Computed values

CuRhMnMg (space group I-4m2, No. 119) was studied in r2SCAN, where its bulk modulus K equals 123 GPa.
Within r2SCAN, ScTaC2 (space group P63/mmc) is found to have a bulk modulus K of 241 GPa.
SrRuP2O8 (space group C2/m, No. 12) was studied in r2SCAN, where its bulk modulus K equals 78 GPa.
Au3Na8 (space group R-3m, No. 166) was studied in r2SCAN+rVV10, where its bulk modulus K equals 24 GPa.
LiAl2H7 (space group C2/c) was studied in r2SCAN, where its bulk modulus K equals 40 GPa.
Within GAM, HfMnCoGe (space group F-43m) is found to have a bulk modulus K of 190 GPa.
Within r2SCAN, InTiAg2 (space group Fm-3m, No. 225) is found to have a bulk modulus K of 103 GPa.
SnGa2MgN4 (space group Pc, No. 7) was studied in r2SCAN+rVV10, where its bulk modulus K equals 166 GPa.
Within r2SCAN+rVV10, Ga2Mn2Se5 (space group P-3m1, No. 164) is found to have a bulk modulus K of 42 GPa.
Within r2SCAN, Co3PdO6 (space group P2/m) is found to have a bulk modulus K of 222 GPa.
Within PBEsol, ordered Ga0.2Al0.8Sb (space group I-4m2, No. 119) is found to have a bulk modulus K of 53 GPa.
Within r2SCAN, Zr2Ba3O6 (space group I4/mmm, No. 139) is found to have a bulk modulus K of 100 GPa.
AgHf2N (space group Cmcm, No. 63) was studied in r2SCAN, where its bulk modulus K equals 160 GPa.
AuLaSrTe2Se (space group Cmcm, No. 63) was studied in r2SCAN+rVV10, where its bulk modulus K equals 47 GPa.
AlAu3Y4 (space group Pmm2, No. 25) was studied in r2SCAN, where its bulk modulus K equals 81 GPa.
Zr4BN (space group P4_122, No. 91) was studied in r2SCAN, where its bulk modulus K equals 125 GPa.
Sr2RhIr3Ge4 (space group P-4m2) was studied in r2SCAN, where its bulk modulus K equals 132 GPa.
Ga2NiFe4 (space group R-3m, No. 166) was studied in r2SCAN, where its bulk modulus K equals 160 GPa.
Within PET-OMat-S (machine-learned potential), V2CN (space group P-6m2, No. 187) is found to have a bulk modulus K of 246 GPa.
ordered Sr0.75Ca0.25Ge2 (space group R32, No. 155) was studied in r2SCAN, where its bulk modulus K equals 52 GPa.
Within r2SCAN, Ca5Cr2N7 (space group P-1) is found to have a bulk modulus K of 92 GPa.
Within r2SCAN+rVV10, AlInLi2Te4 (space group I-4, No. 82) is found to have a bulk modulus K of 30 GPa.
Al4Pd5La (space group P4/mmm, No. 123) was studied in r2SCAN, where its bulk modulus K equals 139 GPa.
ScCdLiS3 (space group R-3m, No. 166) was studied in r2SCAN+rVV10, where its bulk modulus K equals 32 GPa.
Zn3Pt10Ni2Ti (space group P4/mmm, No. 123) was studied in r2SCAN, where its bulk modulus K equals 230 GPa.
Within r2SCAN+rVV10, titanium azide trichloride (Ti(N3)Cl3) (space group P-1, No. 2) is found to have a bulk modulus K of 14 GPa.
Mo2WRh5 (space group Amm2) was studied in MACE-MPA-0 (machine-learned potential), where its bulk modulus K equals 291 GPa.
CaF2 (space group Fm-3m) was studied in HSEsol, where its bulk modulus K equals 91 GPa. Measurements on it find a bulk modulus of 82 GPa (fluorite, Brillouin scattering).
NbTaHf (space group P3m1, No. 156) was studied in PET-OMat-S (machine-learned potential), where its bulk modulus K equals 140 GPa.
BAM (aluminium magnesium boride) was studied in r2SCAN, where its bulk modulus K equals 208 GPa. Experimentally, MgAlB14 (Imma) has a bulk modulus of 190 GPa (ultrasonic).
Within r2SCAN, BaNdGaO4 (space group P212121) is found to have a bulk modulus K of 110 GPa.
Within r2SCAN+rVV10, Sn15CuTe16 (space group R3m, No. 160) is found to have a bulk modulus K of 35 GPa.